crystal & functional & calculated minimum direct band gap [eV] & lab value \\
\hline
GGG (gadolinium gallium garnet) & HSE06 hybrid DFT & 5.17 & band gap 5.66 eV (single crystal, spectroscopic ellipsometry and transmittance) \\